DFT results

[DFT-r2SCAN] CuSiBO4 in I-4: net spin moment = 0.00 μB per atom
[DFT-PBE] In₂AlGaP₃As in Pmm2, no. 25 (remark: doubtful): ε_s = 13.8
[r2SCAN+U] MnGeO₄ in P2₁/c, no. 14: theoretical density = 5.69 g/cm3
[DFT-r2SCAN] cubic BaZrO₃ in Pm3̄m, no. 221, N atom occupying an O lattice site, N doping level: 16.7%: net μ_spin per cell = 1 Bohr magnetons, largest atomic spin magnetic moment = 0.719 Bohr magnetons
[DFT-r2SCAN] HfGeS in P4/nmm, no. 129: volume per atom = 17.4 A^3/atom; vs measured: volume = 17.25 Å³/atom (diffraction)
[DFT-PBEsol] rock-salt BaSe in Fm3̄m, no. 225, -2% (001) biaxial strain: v_L (polycrystal) = 3.870 km s⁻¹, shear sound speed (polycrystalline) = 2.134 km s⁻¹, Debye temperature (elastic) = 218.5 K
[PET-OMat-S (machine-learned potential)] TiNiGe half-Heusler, external pressure of 12 GPa: lattice thermal conductivity at room temperature, averaged over x, y and z = 28.16 W/m-K, average lattice thermal conductivity of the isotopically pure crystal at room temperature = 30.83 W/m-K
[DFT-r2SCAN] LiMgRu₄Si₂ in P4/mmm, no. 123: theoretical density = 8.12 g/cm3, E_coh = 5.07 eV atom⁻¹, total DOS at the Fermi energy = 0.84 per eV per atom
[DFT-r2SCAN] Li₂CuVO₄ in Pmn2₁, no. 31: volume per atom = 10.8 A^3/atom
[revPBE+D3(BJ)] RbO3I in R3m: volume per atom = 19.4 A^3/atom; vs measured: RbO3I (Pm-3m): volume = 18.47 Å³/atom (diffraction)
[DFT (LDA)] NiZr2NbTe6 in P6322: net spin moment = 0.00 μB per atom
[DFT-r2SCAN] SbTeI in C2/m, no. 12: high-frequency dielectric constant = 10.87
[r2SCAN+U] Li₂Co₂VO₄(AsO₄) in Amm2, no. 38: net spin moment = 0.00 μB per atom
[DFT (LDA)] SnTe₂, two-dimensional crystal (remark: doubtful): D(E) averaged from about 0.2 eV below to about 0.2 eV above E_F = 0.517 states/eV per atom
[PBEsol with the coupling to phonons] SrZn2Al2 in I4/mmm: γ = 5.76 mJ/(mol K²)
[DFT-HSE06] Li₂CdZnP₂ in P4̄m2, no. 115: calculated E_g (direct) = 1.88 eV